Computed values

| crystal | symmetry | system | lab value | functional | relative coherence contribution to the lattice thermal conductivity at room temperature (BTE, machine-learned potential) [%] | Γ_4ph/Γ_total of heat-carrying modes (300 K, BTE, ML potential) [%] | MLIP-BTE mean free path Λ_50 at 50% thermal conductivity accumulation at room temperature [nm] | MLIP lattice thermal conductivity in the a direction at room temperature from the phonon BTE [W/m-K] | κ_ph,b (300 K, MLIP + BTE) [W/m-K] | lattice thermal conductivity along the c axis at room temperature (BTE, MLIP) [W/m-K] |
|---|---|---|---|---|---|---|---|---|---|---|
| lutetium disilicate | C2/m | temperature: 300 | thermal conductivity = 8.7 W/(m K) (polycrystal, 295 K, steady-state thermoreflectance) | Boltzmann equation in PET-MAD, on a structure that the potential relaxed and DFT didn't | 2.66 | 10.8 | 57.3 | 9.35 | 6.21 | 8.43 |